Lithium (Li) has an ionization energy of 5.39 eV. The element beryllium (Be) has an ionization energy of 9.32 eV. The measured ionization energy of cobalt (Co) is 7.88 eV. Ytterbium (Yb) has an ionization energy of 6.25 eV. The ionization energy of zinc (Zn) is 9.39 eV. For thulium (Tm), the ionization energy is 6.18 eV. Tables give the ionization energy of antimony (Sb) as 8.61 eV. The ionization energy of bismuth (Bi) is 7.29 eV. For sulfur (S), the ionization energy is 10.36 eV. The ionization energy of the nitrogen (N) atom is 14.53 eV.